As measured, C4H5LiO2 (C2/c) has a volume of 9.87 Å³/atom (294 K, diffraction). Within r²SCAN+rVV10, monoclinic C₄H₅LiO₂ (space group C2/c, #15) is found to have a mean atomic volume of 9.1 Å3/atom.

Within PET-OMat-S (machine-learned potential), orthorhombic IrMoO₅ (space group Amm2, #38) (at 6 GPa) is found to have a mean atomic volume of 13.0 Å3/atom.

Within DFT (r2SCAN), Ca11Au4Sn9 (space group Cmmm) is found to have a mean atomic volume of 26.3 Å3/atom.

monoclinic TiMo₅ (space group C2/m, #12) was studied in EAM (force field), where its mean atomic volume equals 15.9 Å3/atom.